Values from experiment

By experiment, one obtains for CrFeAs (P-62m, 9 atoms per cell, powder) a volume of the conventional unit cell of 116.6 Å³.